Crystal  Symmetry  System  Method  Result  expt.
C7H3BrFNO3  P21  -  r²SCAN+rVV10  me*[100] 4.4 m_0; electron effective mass along b 5.1 m_0  -
CuAlGeS4  I-4  point defect Ge(Al)  r²SCAN with HSE06 band edges  ZPL position for hole capture by a center of charge 0 1.99 eV; lattice reorganization energy λ (h⁺ capture, initial q = 0) 0.54 eV; average phonon energy for hole capture in charge state 0 32 meV; HR factor S, lower limit (h⁺ capture, charge state 0) 17.0; classical barrier for nonradiative hole capture in charge state 0 0.96 eV; emission peak energy for radiative hole capture in charge state 0 1.45 eV  -
Ir(111) on ZrO2(210) (polar orthorhombic hafnia structure)  -  -  r²SCAN+rVV10  equilibrium interface separation deq 2.14 Å  -
Ta5P6  P63/mcm  (11-22) surface plane  r²SCAN  WF 4.76 eV  -
wurtzite-stannite copper cadmium germanium selenide  -  point defect Mg(Cu), in the growth that favours it most  r²SCAN with HSE06 band edges  defect formation energy at mid-gap 0.41 eV  -
La4Zn2GaAl  R-3m  -  r²SCAN  Fermi-level density of states 0.90 per eV per atom  -
BiCrTeO6  P-31c  -  HSE06  calculated direct gap Eg^dir 3.67 eV; calculated energy gap including spin-orbit interaction 3.41 eV  -
tetragonal strontium stannate  -  -2.4% uniaxial strain along [110]  rigid-ion Morse (force field)  mean atomic volume 13.2 A^3/atom  unstrained SrSnO3 (Pnma): volume = 13.07 Å³/atom (diffraction)
NaBi3S5  P-1  -  a learned potential, on a structure that the potential relaxed and DFT didn't  volume after relaxation with a machine-learning interatomic potential instead of DFT 25.86 A^3/atom; E_f (MLIP energy and geometry, not DFT-relaxed) -0.480 eV atom⁻¹; ΔE_MLIP vs. competing phases (MLIP-relaxed, not DFT-relaxed) 37 meV atom⁻¹  -
Rb8SnO6  P63cm  -  r²SCAN+rVV10  average net Bader charge per Rb atom 0.79 e; average net Bader charge per Sn atom 2.24 e; average net Bader charge per O atom -1.42 e  -
Mg4CdTe5  P3m1  at 300 K  r²SCAN+rVV10  κph ∥ a 6.5 W/mK; lattice contribution to the b-axis thermal conductivity 6.5 W/mK; lattice thermal conductivity κl in the c direction 4.0 W/mK  -
CaMn6Ge6  P6/mmm  -  r²SCAN  magnetic moment per atom 1.06 μ_B/atom  -